First-principles data

At the r2SCAN level, ordered SnS0.2Se0.6Te0.2 in No. 160 (+0.75% uniaxial deformation along [0001]) shows an a-axis lattice constant of 4.253 Å, a unit-cell parameter c of 54.25 Å, a crystal density of 5.804 g/cm³, a mean nearest-neighbor separation of 2.889 Å, a shortest Se–neighbor distance in the first coordination shell of 2.873 Å and a longest Se bond length in the first coordination shell of 3.225 Å.

At the r2SCAN level, CN in No. 58 ((010) biaxial strain, ε = +0.8%) shows an a-axis lattice constant of 3.969 Å, a unit cell dimension b of 5.273 Å, a unit-cell parameter c of 2.385 Å, a crystal density of 3.462 g/cm³, a mean nearest-neighbor separation of 1.437 Å and a shortest N–neighbor distance in the first coordination shell of 1.437 Å. In the lab, CN (Pnnm) shows a = 3.935 Å (single crystal, synchrotron single-crystal XRD, on the paper's own axes).

At the r2SCAN level, Ni2AuIn in P4/mmm shows an a-axis lattice constant of 4.004 Å, a unit-cell parameter c of 3.584 Å, a crystal density of 12.40 g/cm³ and a mean nearest-neighbor separation of 2.687 Å.

At the r2SCAN level, ordered Cd0.2Zn0.8Se0.8Te0.2 in No. 160 (under 1 GPa) shows an a-axis lattice constant of 4.089 Å, a unit-cell parameter c of 50.88 Å, a crystal density of 5.528 g/cm³, a mean nearest-neighbor separation of 2.483 Å, a shortest Te–neighbor distance in the first coordination shell of 2.614 Å and a longest Te bond length in the first coordination shell of 2.728 Å.